Computed values

Compound	Symmetry	System	Functional	Volume [Å³/atom]	measured
alpha-elemental tin	Fd3̄m, No. 227	-1% biaxial strain in the (001) plane	LDA	34.0	unstrained Sn (Fd-3m): volume 34.19 Å³/atom (diffraction)
Ba₃ZnP₂S	P4/mmm, No. 123	-	MACE-MPA-0 (machine-learned potential)	33.8	-
AgAlGe	Ama2, No. 40	-	PBEsol	17.3	-
manganese(II) diarsenate	C2, No. 5	-	PBE	13.0	Mn2As2O7 (C2/m): volume 12.57 Å³/atom (295 K, diffraction)
BaZn₂O₃	Pna2₁, No. 33	-	r2SCAN	14.8	-
zinc-blende boron monoarsenide	-	+1.2% biaxial strain in the (110) plane	PBEsol	13.9	unstrained BAs (F-43m): volume 13.63 Å³/atom (diffraction)
Na₂ZnGe	Cmcm, No. 63	-	r2SCAN	22.8	volume 23.45 Å³/atom (167 K, diffraction)
perovskite RbYbF₃	-	-	r2SCAN+rVV10	18.4	-
AuGaPAs	R3m	-	LDA	21.3	-
BaPtGe₃	I4mm, No. 107	-	r2SCAN	21.7	volume 21.31 Å³/atom (293 K, diffraction)
hexagonal disilver oxide	-	-	r2SCAN	14.2	Ag2O (Pn-3m): volume 17.98 Å³/atom (diffraction)
RaAg2Tl	Cmcm	-	r2SCAN	30.6	-